First-principles data

3C-AlN, uniaxially strained by -2% along [001]
functional: GGA-PBE
low-frequency dielectric constant: 9
experimental value: AlN (F-43m): static permittivity 8.07 (film, from the ellipsometric dielectric function)